Calculations on SnN2Se2 (C2/m) with r2SCAN+rVV10 yield a phonon contribution to the entropy (T = 50 K) of 41.0 J/(mol K), a phonon contribution to the entropy (T = 100 K) of 93.0 J/(mol K), a phonon contribution to the entropy (T = 200 K) of 163.0 J/(mol K), a phonon contribution to the entropy (T = 298 K) of 207.5 J/(mol K), a phonon contribution to the entropy (T = 600 K) of 287.5 J/(mol K) and a phonon contribution to the entropy (T = 1000 K) of 348.0 J/(mol K). With DFT (r2SCAN), we obtain for Ba3Cu2O4F2 (I4/mmm) a phonon contribution to the entropy (T = 50 K) of 26 J/(mol K), a phonon contribution to the entropy (T = 100 K) of 95 J/(mol K), a phonon contribution to the entropy (T = 200 K) of 221 J/(mol K), a phonon contribution to the entropy (T = 298 K) of 314 J/(mol K), a phonon contribution to the entropy (T = 600 K) of 494 J/(mol K) and a phonon contribution to the entropy (T = 1000 K) of 631 J/(mol K). Calculations on orthorhombic Zn$_3$MoN$_4$ (Pmn2$_1$) with DFT (r2SCAN) yield a phonon contribution to the entropy (T = 50 K) of 9.6 J/(mol K), a phonon contribution to the entropy (T = 100 K) of 41.6 J/(mol K), a phonon contribution to the entropy (T = 200 K) of 105.6 J/(mol K), a phonon contribution to the entropy (T = 298 K) of 160.0 J/(mol K), a phonon contribution to the entropy (T = 600 K) of 277.6 J/(mol K) and a phonon contribution to the entropy (T = 1000 K) of 374.4 J/(mol K). Calculations on LiGaBr4 (P21/c) with r2SCAN+rVV10 yield a phonon contribution to the entropy (T = 50 K) of 50.4 J/(mol K), a phonon contribution to the entropy (T = 100 K) of 111.6 J/(mol K), a phonon contribution to the entropy (T = 200 K) of 196.2 J/(mol K), a phonon contribution to the entropy (T = 298 K) of 252.0 J/(mol K), a phonon contribution to the entropy (T = 600 K) of 354.0 J/(mol K) and a phonon contribution to the entropy (T = 1000 K) of 429.6 J/(mol K). Calculations on Zn2CoO4 (P4122) with r2SCAN+U yield a phonon contribution to the entropy (T = 50 K) of 5.6 J/(mol K), a phonon contribution to the entropy (T = 100 K) of 26.6 J/(mol K), a phonon contribution to the entropy (T = 200 K) of 78.4 J/(mol K), a phonon contribution to the entropy (T = 298 K) of 125.3 J/(mol K), a phonon contribution to the entropy (T = 600 K) of 229.6 J/(mol K) and a phonon contribution to the entropy (T = 1000 K) of 314.3 J/(mol K). Calculations on ZnMnCrS4 (Imma) with DFT (r2SCAN) yield a phonon contribution to the entropy (T = 50 K) of 11.9 J/(mol K), a phonon contribution to the entropy (T = 100 K) of 49.0 J/(mol K), a phonon contribution to the entropy (T = 200 K) of 127.4 J/(mol K), a phonon contribution to the entropy (T = 298 K) of 186.9 J/(mol K), a phonon contribution to the entropy (T = 600 K) of 301.7 J/(mol K) and a phonon contribution to the entropy (T = 1000 K) of 389.2 J/(mol K). Calculations on tetragonal ZnInGaTe$_4$ (I$\bar{4}$) with r2SCAN+rVV10 yield a phonon contribution to the entropy (T = 50 K) of 56.0 J/(mol K), a phonon contribution to the entropy (T = 100 K) of 130.2 J/(mol K), a phonon contribution to the entropy (T = 200 K) of 234.5 J/(mol K), a phonon contribution to the entropy (T = 298 K) of 300.3 J/(mol K), a phonon contribution to the entropy (T = 600 K) of 420.7 J/(mol K) and a phonon contribution to the entropy (T = 1000 K) of 508.9 J/(mol K). With DFT (r2SCAN), we obtain for In2GeS4 (Pnma) a phonon contribution to the entropy (T = 50 K) of 30.1 J/(mol K), a phonon contribution to the entropy (T = 100 K) of 81.9 J/(mol K), a phonon contribution to the entropy (T = 200 K) of 169.4 J/(mol K), a phonon contribution to the entropy (T = 298 K) of 231.7 J/(mol K), a phonon contribution to the entropy (T = 600 K) of 348.6 J/(mol K) and a phonon contribution to the entropy (T = 1000 K) of 436.8 J/(mol K). With DFT (r2SCAN), we obtain for hexagonal La$_2$OSeF$_2$ (P6$_3$/m) a phonon contribution to the entropy (T = 50 K) of 15.0 J/(mol K), a phonon contribution to the entropy (T = 100 K) of 53.4 J/(mol K), a phonon contribution to the entropy (T = 200 K) of 124.2 J/(mol K), a phonon contribution to the entropy (T = 298 K) of 175.2 J/(mol K), a phonon contribution to the entropy (T = 600 K) of 274.2 J/(mol K) and a phonon contribution to the entropy (T = 1000 K) of 349.8 J/(mol K). With DFT (r2SCAN), we obtain for Y3TaO7 (C2221) a phonon contribution to the entropy (T = 50 K) of 15 J/(mol K), a phonon contribution to the entropy (T = 100 K) of 57 J/(mol K), a phonon contribution to the entropy (T = 200 K) of 151 J/(mol K), a phonon contribution to the entropy (T = 298 K) of 229 J/(mol K), a phonon contribution to the entropy (T = 600 K) of 396 J/(mol K) and a phonon contribution to the entropy (T = 1000 K) of 530 J/(mol K). Calculations on orthorhombic rhodium(III) oxide (Rh$_2$O$_3$) (Pbcn) with DFT (r2SCAN) yield a phonon contribution to the entropy (T = 50 K) of 2.0 J/(mol K), a phonon contribution to the entropy (T = 100 K) of 12.5 J/(mol K), a phonon contribution to the entropy (T = 200 K) of 43.0 J/(mol K), a phonon contribution to the entropy (T = 298 K) of 73.5 J/(mol K), a phonon contribution to the entropy (T = 600 K) of 145.5 J/(mol K) and a phonon contribution to the entropy (T = 1000 K) of 205.5 J/(mol K). With r2SCAN+U+rVV10, we obtain for rhombohedral NiCo$_3$O$_8$ (R$\bar{3}$m) a phonon contribution to the entropy (T = 50 K) of 7 J/(mol K), a phonon contribution to the entropy (T = 100 K) of 26 J/(mol K), a phonon contribution to the entropy (T = 200 K) of 85 J/(mol K), a phonon contribution to the entropy (T = 298 K) of 152 J/(mol K), a phonon contribution to the entropy (T = 600 K) of 318 J/(mol K) and a phonon contribution to the entropy (T = 1000 K) of 461 J/(mol K). With r2SCAN+U, we obtain for clinopyroxene NaCrGe$_2$O$_6$ a phonon contribution to the entropy (T = 50 K) of 8 J/(mol K), a phonon contribution to the entropy (T = 100 K) of 39 J/(mol K), a phonon contribution to the entropy (T = 200 K) of 113 J/(mol K), a phonon contribution to the entropy (T = 298 K) of 178 J/(mol K), a phonon contribution to the entropy (T = 600 K) of 323 J/(mol K) and a phonon contribution to the entropy (T = 1000 K) of 443 J/(mol K). Calculations on monoclinic BP$_3$N$_6$ (P2$_1$/c) with DFT (r2SCAN) yield a phonon contribution to the entropy (T = 50 K) of 1 J/(mol K), a phonon contribution to the entropy (T = 100 K) of 9 J/(mol K), a phonon contribution to the entropy (T = 200 K) of 42 J/(mol K), a phonon contribution to the entropy (T = 298 K) of 81 J/(mol K), a phonon contribution to the entropy (T = 600 K) of 194 J/(mol K) and a phonon contribution to the entropy (T = 1000 K) of 303 J/(mol K). Calculations on Na3BeAlSi2O8 (P21212) with DFT (r2SCAN) yield a phonon contribution to the entropy (T = 50 K) of 10 J/(mol K), a phonon contribution to the entropy (T = 100 K) of 52 J/(mol K), a phonon contribution to the entropy (T = 200 K) of 152 J/(mol K), a phonon contribution to the entropy (T = 298 K) of 240 J/(mol K), a phonon contribution to the entropy (T = 600 K) of 446 J/(mol K) and a phonon contribution to the entropy (T = 1000 K) of 621 J/(mol K). With DFT (r2SCAN), we obtain for hexagonal WRh$_3$ (P6$_3$/mmc) a phonon contribution to the entropy (T = 50 K) of 7.6 J/(mol K), a phonon contribution to the entropy (T = 100 K) of 36.4 J/(mol K), a phonon contribution to the entropy (T = 200 K) of 88.8 J/(mol K), a phonon contribution to the entropy (T = 298 K) of 125.2 J/(mol K), a phonon contribution to the entropy (T = 600 K) of 192.8 J/(mol K) and a phonon contribution to the entropy (T = 1000 K) of 243.2 J/(mol K). Calculations on trigonal LaCuZnP$_2$ (P3m1) with DFT (r2SCAN) yield a phonon contribution to the entropy (T = 50 K) of 16.5 J/(mol K), a phonon contribution to the entropy (T = 100 K) of 55.0 J/(mol K), a phonon contribution to the entropy (T = 200 K) of 119.5 J/(mol K), a phonon contribution to the entropy (T = 298 K) of 164.0 J/(mol K), a phonon contribution to the entropy (T = 600 K) of 248.0 J/(mol K) and a phonon contribution to the entropy (T = 1000 K) of 311.0 J/(mol K). In the lab, Sr2SiO4 (P21/c) shows a standard entropy of 153.1 J/(mol K) (298.15 K, evaluated compilation). With DFT (r2SCAN), we obtain for beta-strontium orthosilicate (Sr2SiO4) a phonon contribution to the entropy (T = 50 K) of 11.9 J/(mol K), a phonon contribution to the entropy (T = 100 K) of 44.1 J/(mol K), a phonon contribution to the entropy (T = 200 K) of 105.0 J/(mol K), a phonon contribution to the entropy (T = 298 K) of 152.6 J/(mol K), a phonon contribution to the entropy (T = 600 K) of 255.5 J/(mol K) and a phonon contribution to the entropy (T = 1000 K) of 338.8 J/(mol K). With DFT (r2SCAN), we obtain for monoclinic CrVS$_3$ (P2$_1$/m) a phonon contribution to the entropy (T = 50 K) of 5.5 J/(mol K), a phonon contribution to the entropy (T = 100 K) of 26.5 J/(mol K), a phonon contribution to the entropy (T = 200 K) of 77.5 J/(mol K), a phonon contribution to the entropy (T = 298 K) of 118.5 J/(mol K), a phonon contribution to the entropy (T = 600 K) of 199.5 J/(mol K) and a phonon contribution to the entropy (T = 1000 K) of 262.0 J/(mol K). With DFT (r2SCAN), we obtain for ZnBeSe2 (I-42d) a phonon contribution to the entropy (T = 50 K) of 11.2 J/(mol K), a phonon contribution to the entropy (T = 100 K) of 36.8 J/(mol K), a phonon contribution to the entropy (T = 200 K) of 81.2 J/(mol K), a phonon contribution to the entropy (T = 298 K) of 114.4 J/(mol K), a phonon contribution to the entropy (T = 600 K) of 179.2 J/(mol K) and a phonon contribution to the entropy (T = 1000 K) of 228.8 J/(mol K). With r2SCAN+rVV10, we obtain for orthorhombic In$_5$As$_3$S$_3$ (Pmm2) a phonon contribution to the entropy (T = 50 K) of 73 J/(mol K), a phonon contribution to the entropy (T = 100 K) of 165 J/(mol K), a phonon contribution to the entropy (T = 200 K) of 310 J/(mol K), a phonon contribution to the entropy (T = 298 K) of 409 J/(mol K), a phonon contribution to the entropy (T = 600 K) of 594 J/(mol K) and a phonon contribution to the entropy (T = 1000 K) of 733 J/(mol K). With DFT (r2SCAN), we obtain for hexagonal Sr$_7$H$_{12}$Cl$_2$ (P$\bar{6}$) a phonon contribution to the entropy (T = 50 K) of 42 J/(mol K), a phonon contribution to the entropy (T = 100 K) of 134 J/(mol K), a phonon contribution to the entropy (T = 200 K) of 277 J/(mol K), a phonon contribution to the entropy (T = 298 K) of 388 J/(mol K), a phonon contribution to the entropy (T = 600 K) of 653 J/(mol K) and a phonon contribution to the entropy (T = 1000 K) of 892 J/(mol K). With r2SCAN+U, we obtain for triclinic PdCrF$_6$ (P$\bar{1}$) a phonon contribution to the entropy (T = 50 K) of 10.4 J/(mol K), a phonon contribution to the entropy (T = 100 K) of 41.6 J/(mol K), a phonon contribution to the entropy (T = 200 K) of 112.8 J/(mol K), a phonon contribution to the entropy (T = 298 K) of 172.0 J/(mol K), a phonon contribution to the entropy (T = 600 K) of 296.8 J/(mol K) and a phonon contribution to the entropy (T = 1000 K) of 395.2 J/(mol K). As measured, Cs2CrO4 (Pnma) has a standard entropy of 228.6 J/(mol K) (298 K). With DFT (r2SCAN), we obtain for orthorhombic cesium chromate (Cs$_2$CrO$_4$) (Pnma) a phonon contribution to the entropy (T = 50 K) of 45.5 J/(mol K), a phonon contribution to the entropy (T = 100 K) of 100.8 J/(mol K), a phonon contribution to the entropy (T = 200 K) of 175.7 J/(mol K), a phonon contribution to the entropy (T = 298 K) of 227.5 J/(mol K), a phonon contribution to the entropy (T = 600 K) of 332.5 J/(mol K) and a phonon contribution to the entropy (T = 1000 K) of 417.2 J/(mol K).